formula & symmetry & measured & method & volume [Å³ per atom] \\
\hline
Na2TlAsSe4 & I-42m, #121 & - & LDA & 27 \\
MnP-type PtGe & Pnma & volume = 16.08 Å³/atom (diffraction) & r²SCAN & 16 \\
K2ThI6 & P-31m & - & HSE06+D3(BJ) & 45 \\
Cs$_3$As & P6$_3$cm & volume = 46.77 Å³/atom (293 K, diffraction) & r2SCAN+rVV10 & 45 \\
K$_2$CaUSe$_4$ & P2/m & - & r2SCAN+rVV10 & 29 \\
C20H20Cu5N6O14 & P-1 & - & r2SCAN+rVV10 & 10 \\
La$_3$RhCd$_3$Sn$_2$ & P$\bar{6}$2m & - & PBEsol & 25 \\
LuPtSn & P$\bar{6}$2m & - & r²SCAN & 21 \\